Computed values

Crystal & Symmetry & System & Method & Remark & Theoretical band gap [eV] & measured \\
\hline
CrVO3 & P1 & - & r2SCAN+U & - & 0.74 & - \\
CsK2Yb(PO4)2 & P-3m1 & - & HSE06 & - & 4.40 & - \\
Ra$_{2}$ScTaO$_{6}$ & Fm$\bar{3}$m & - & HSE06 & - & 4.70 & - \\
Ba$_{5}$Al$_{2}$Se$_{8}$ & Cmce & - & HSE06 & - & 3.16 & - \\
YPd$_{2}$Zn$_{10}$ & Fmmm & - & r2SCAN & - & 0.00 & - \\
IrP$_{2}$ & P2$_{1}$/c & - & r2SCAN & - & 0.74 & optical gap = 1.1 eV (arsenopyrite, single crystal, 295 K, contains 0.24 wt% Sn and 0.006 wt% Cu, optical absorption) \\
Zn$_{4}$InSe$_{5}$ & R3m & - & r2SCAN+rVV10 & - & 0.00 & - \\
C$_{16}$H$_{26}$FeSe$_{2}$Si$_{2}$ & P$\bar{1}$ & - & HSE06 & - & 4.91 & - \\
Ba6Rh2AsI3 & C2/m & - & HSE06 & - & 1.26 & - \\
NdSmO$_{2}$Se & P3m1 & - & r2SCAN & 4f levels left out & 2.51 & - \\
C$_{5}$H$_{12}$N$_{8}$O$_{8}$ & I$\bar{4}$ & - & HSE06 & - & 5.14 & - \\
TlCuPuSeS$_{2}$ & P2$_{1}$/m & - & HSE06 & - & 0.00 & - \\
KNaZnO$_{2}$(001) slab & C2/c & 8.9 Å thick layer & HSE06 & - & 3.00 & - \\
LaPd$_{2}$Si & Pnma & - & r2SCAN & - & 0.00 & - \\
Na$_{2}$YScSeS$_{3}$ & Pm & - & PBE0 & - & 3.46 & - \\
CaFeNiSi$_{2}$ & I$\bar{4}$m2 & -3% biaxial strain parallel to (001), zero out-of-plane strain & WC & - & 0.00 & - \\
Zr$_{2}$Pt$_{3}$Se$_{10}$ & C2/m & 2D form, thickness 1 layer & HSE06+D3(BJ) & - & 1.34 & - \\
In$_{6}$As$_{5}$N & P31m & +0.5% biaxial strain parallel to (10$\bar{1}$0) & LDA & - & 0.00 & - \\
Pd$_{2}$AuInSn & P3m1 & - & optB88-vdW & - & 0.00 & - \\
KPmIn$_{2}$I$_{6}$ & R3 & - & r2SCAN+rVV10 & 4f levels left out & 2.58 & - \\
ZrGeO4 & I41/a & at 10 GPa & HSE06@PBE & - & 6.21 & - \\
RaBa(O$_{2}$)$_{2}$ & Pnma & - & HSE06 & - & 4.58 & - \\
Ga3O3(PO4) & R3m & - & HSE06 & - & 5.43 & - \\
ordered AuAl$_{0.5}$In$_{0.5}$O$_{2}$ & R$\bar{3}$m & lattice fixed to that of Au$_{2}$AlGaO$_{4}$ & HISS & - & 1.80 & - \\
MgZn$_{2}$Ga & P4/mmm & - & r2SCAN & - & 0.00 & - \\
Ge$_{5}$Si$_{4}$C & Imm2 & - & r2SCAN & - & 0.00 & - \\
CdZnF$_{5}$ & C2/c & - & HSE06 & - & 0.46 & - \\
Sb$_{2}$S$_{3}$ & C2/m & - & HSE06 & - & 1.76 & Sb2S3 (orthorhombic, Pnma): band gap = 1.72 eV (298 K, direct) \\
LuSnSbO$_{6}$ & P312 & - & HSE06 & - & 4.74 & - \\
AgAlSSe & I2$_{1}$2$_{1}$2$_{1}$ & - & PBEsol & - & 1.47 & - \\
phenakite (Be$_{2}$SiO$_{4}$) & - & - & HSE06 & - & 7.91 & band gap = 8.5 eV (single crystal, 300 K, estimate from VUV reflection and luminescence excitation spectra) \\
U$_{2}$SbO$_{2}$ & I4/mmm & - & HSE06 & - & 0.00 & - \\